## pyrochlore La2Sn2O7
HSE06 results
formation energy: -2.64 eV/atom
experiment: formation enthalpy = -3091 kJ/mol (drop solution calorimetry with the oxides' enthalpies)